According to DD-RSH-CAM, H(i) in F3OSb [P-1, triclinic] has a (+/−) level relative to the valence band maximum of 6.24 eV and a (+/−) level's depth below the conduction band minimum of 2.27 eV.

At the r²SCAN level, palladium trifluoride [R-3c, rhombohedral] shows a cell length c of 14.15 angstrom, a crystal density of 5.126 g/cm3 and an avg. NN distance r_NN of 2.007 angstrom. In experiments on it, a = 5.009, c = 14.118 Å (PdF3 type).

At the r2SCAN with HSE06 band edges level, Co(Ge) in chalcopyrite BeGeP2 (in the growth that favours it most) shows a formation energy in the +1 charge state with the Fermi level at the valence band maximum of 1.77 eV, a formation energy in the 0 charge state with the Fermi level at the valence band maximum of 2.00 eV, a formation energy in the -1 charge state with the Fermi level at the valence band maximum of 2.65 eV and a formation energy in the -2 charge state with the Fermi level at the valence band maximum of 3.81 eV.

According to r²SCAN, Lu6UO12 [R-3] (temperature: 900, carriers: electrons, doping: 19) has a relative contribution of polar optical phonons to electron scattering in the pure crystal at 900 K of 0.00 %, a 1/τ_POP (electrons, pure crystal, 900 K) of 0 per ps, an electron deformation potential of 0.6 eV, an AMSET input high-frequency relative permittivity of 4.3, a static dielectric constant used in AMSET of 15.4 and an effective polar phonon frequency in energy units of 61 meV.

At the r2SCAN+rVV10 level, h-BN monolayer in contact with HfTe2 shows an ideal work of separation (unrelaxed) of 0.243 J m-2, an equilibrium interlayer distance d_eq of 3.595 angstrom, a WF of the contact of 4.871 eV and a vacuum level shift on adding the 2D layer of -0.169 eV.

According to r2SCAN+rVV10, Cd2Cl12Tl5 [C2/m, monoclinic] has a Tl 6s partial density of states at the Fermi level per eV per Tl atom of 0.54, a Tl 6p partial density of states at the Fermi level per eV per Tl atom of 0.018, a Cd 4d partial density of states at the Fermi level per eV per Cd atom of 0.014 and a Cl 3p partial density of states at the Fermi level per eV per Cl atom of 0.32.

At the r2SCAN+U level, CoFe3Mn2O24P6 [P1, triclinic] shows an electron band mass of 8.40 m₀.

According to PET-OMat-S (machine-learned potential), Al4FeGa2Zn2 [Amm2, orthorhombic] has a bulk modulus K of 79 GPa.

At the r²SCAN level, a (011) slab of GePd5Sc6 [Immm, orthorhombic] (outermost layer Pd, subsurface Sc, Pd, Sc, Pd, Sc, Pd, Sc and Pd and, on the other side, outermost layer Sc, subsurface Ge) shows a mean surface energy γ of 1.53 J m-2 and an average isotropic surface stress (positive = tensile) of 0.7 N/m.

According to r2SCAN+rVV10, Sn2Te3 [R-3m, rhombohedral] (+1.2% biaxial strain in the (0001) plane) has a V/N of 32.1 Å³ per atom.

According to r2SCAN + SOC, hole-type charge carriers in marcasite-type ruthenium ditelluride (remark: The undoped crystal's own electrons and holes change the coefficient by 10 μV/K or more up to 10¹⁸ per cm³ at 600 K and up to 10¹⁹ at 900 K, and the second set's often at heavier doping and lower temperature too. Those values hang on the gap, and on giving electrons and holes the same relaxation time. r2SCAN usually makes a gap too narrow. HSE06 gives these bands a gap of 0.97 eV) has a maximum S²σ/τ at 300 K of 5.2 ×10¹⁰ W/(m K² s), a maximum S²σ/τ at 600 K of 17 ×10¹⁰ W/(m K² s) and a maximum S²σ/τ at 900 K of 37 ×10¹⁰ W/(m K² s).

At the r2SCAN+rVV10 level, a rock-salt HoAs(100)/bcc W(110) junction, coincidence cell 4 shows a work per unit area to separate the interface into two free surfaces of 2.55 J m-2, a minimum atom–atom distance between film and substrate of 2.55 angstrom and a ΔΦ (HoAs relative to W) of -0.948 eV.

At the r2SCAN+rVV10 with HSE06 band edges level, Se(As) in arsenic triselenide [Pnma, orthorhombic] (site 4c at 0.37 0.25 0.96) (remark: The perfect crystal gains by a distortion that a defect or a carrier set off in another calculation, so it is probably unstable at 0 K, and these numbers are for the undistorted form) shows a ZPL energy for electron capture by the 0 charge state of 0.74 eV, a lattice reorganization energy λ (e⁻ capture, initial q = 0) of 0.50 eV, an average phonon energy ⟨ħω⟩ for electron trapping at a defect of charge 0 of 18 meV, a lower-bound Huang-Rhys factor for capture of an electron by the defect with charge 0 of 28.2 and a classical energy barrier to non-radiative electron capture by the defect in charge state 0 of 0.03 eV.

According to r2SCAN+rVV10, WMoS4 [P-3m1] has an EFG V_zz (W) of -17.7 ×10²¹ V/m², a η_Q(W) of 0.00, an EFG V_zz (Mo) of -7.80 ×10²¹ V/m², a η_Q(Mo) of 0.00, a magnitude of the Mo quadrupole coupling constant of 4.15 MHz and a highest Mo NQR frequency of 1.25 MHz.

At the HSE06 level, Li3PaS6Zr2 [C2/m, monoclinic] shows a calculated energy band gap of 0.00 eV.

At the PET-MAD-S 1.6 (machine-learned potential) level, gallium niobate [C2/m, monoclinic] shows a V/N of 12.5 Å³ per atom. In experiments on GaNbO4 (C2), the volume is 12.59 Å³/atom (diffraction).

At the r2SCAN + SOC level, conduction electrons in CuNaSe [P4/nmm, tetragonal] (remark: The undoped crystal's own electrons and holes change the coefficient by 10 μV/K or more up to 10¹⁸ per cm³ at 900 K, and the second set's often at heavier doping and lower temperature too. Those values hang on the gap, and on giving electrons and holes the same relaxation time. r2SCAN usually makes a gap too narrow. HSE06 gives these bands a gap of 1.16 eV) shows a Seebeck coefficient at 900 K and a carrier concentration of 1e+18 cm⁻³ of -242 μV K⁻¹, a Seebeck coefficient at 900 K and a carrier concentration of 1e+19 cm⁻³ of -195 μV K⁻¹ and a Seebeck coefficient at 900 K and a carrier concentration of 1e+20 cm⁻³ of -74 μV K⁻¹.

According to HSE06 + SOC, hole-type charge carriers in Cs2F6NaTl [Fm-3m, cubic] (remark: The holes are so heavy that they may hop rather than move in bands, which the calculation assumes) has a Seebeck coefficient at 900 K and a carrier concentration of 1e+18 cm⁻³ of 904 μV K⁻¹, a Seebeck coefficient at 900 K and a carrier concentration of 1e+19 cm⁻³ of 706 μV K⁻¹, a Seebeck coefficient at 900 K and a carrier concentration of 1e+20 cm⁻³ of 508 μV K⁻¹ and a Seebeck coefficient at 900 K and a carrier concentration of 1e+21 cm⁻³ of 308 μV K⁻¹.

According to r2SCAN+rVV10, Ta2O5-Ga2O3-HfO2 glass (molar ratio 50.9:27.7:21.4) (remark: a learned potential made the glass) has a volumetric mass density of 7.20 g/cm3.

At the HSE06 level, Cd2InLiS4 [Cm, monoclinic] shows a calculated energy band gap of 2.36 eV.

At the HSE06 + SOC level, holes in ScAs3S6 [P21/m] shows a maximum S²σ/τ at 300 K of 6.4 ×10¹⁰ W/(m K² s), a maximum S²σ/τ at 600 K of 11 ×10¹⁰ W/(m K² s) and a maximum S²σ/τ at 900 K of 13 ×10¹⁰ W/(m K² s).

According to r²SCAN, Ca3Lu4O9 [R3] (at 300 K) has a force from third-order IFCs as % of that from second-order IFCs at classical thermal displacements of 16, a 4ph percentage of the scattering rate of heat-carrying modes of 11 and a wave-like tunneling share of κ_L in percent of 13.

According to r²SCAN, BaIr2Sn2 [I4/mmm, tetragonal] has a wavelength of the reflectance dip of 720 nm and a minimum reflectance of the dip of 46 %.

According to HSE06 + SOC, hole-type charge carriers in BiSbTe3 [P2_1/m, monoclinic] has a Seebeck coefficient at 300 K and a carrier concentration of 1e+18 cm⁻³ of 574 μV K⁻¹, a Seebeck coefficient at 300 K and a carrier concentration of 1e+19 cm⁻³ of 388 μV K⁻¹, a Seebeck coefficient at 300 K and a carrier concentration of 1e+20 cm⁻³ of 210 μV K⁻¹ and a Seebeck coefficient at 300 K and a carrier concentration of 1e+21 cm⁻³ of 53 μV K⁻¹.

At the r2SCAN+U level, Ce3NbO7 [Cmcm, orthorhombic] shows an average Ce Bader charge of 2.14 e, an average Nb Bader charge of 2.88 e and an average O Bader charge of -1.33 e.

At the r2SCAN+rVV10 with HSE06 band edges level, the hexagonal MgB2(10-10)/tetragonal Zr3GeO8(101) interface (remark: this method failed a lab check: a barrier's change between two metals on one substrate) shows a Schottky barrier to the conduction band of 1.40 eV and a Schottky barrier to the valence band of 4.31 eV.

According to r²SCAN, MoSi4Ti3 [Pmmm, orthorhombic] (-1.5% biaxial strain in the (001) plane) has a calculated energy band gap of 0.00 eV.

According to r2SCAN+U, Gd2CrSbO7 [Imma] has an energy above the ground-state hull of 0.0 meV per atom, a crystal density of 7.35 g/cm3 and a formation enthalpy with spin-orbit coupling of -2.904 eV/atom.

According to HSE06, In2GaAlP3Bi [Cm] has a calculated lowest direct band-gap energy E_dir of 0.487 eV and an orientationally averaged effective hole mass (harmonic average) of 0.138 m₀.

At the r2SCAN+rVV10 with HSE06 band edges level, the cubic TiN(100)/tetragonal BaAl2Te4(100) interface (remark: this method failed a lab check: a barrier's change between two metals on one substrate) shows a Schottky barrier to the conduction band of -0.128 eV and a Schottky barrier to the valence band of 2.14 eV.

According to r²SCAN, a pair of Si_W and W_Si antisite defects in pentatungsten trisilicide [I4/mcm, tetragonal] (charge: 0) has a defect formation energy E_form of a closely spaced antisite pair of 2.07 eV.

At the r²SCAN level, HoPtAl [Pnma] shows a superconducting transition temperature for μ* = 0.10 without 4f moments of 0.29 K and a superconducting transition temperature for μ* = 0.16 without 4f moments of 0.00 K.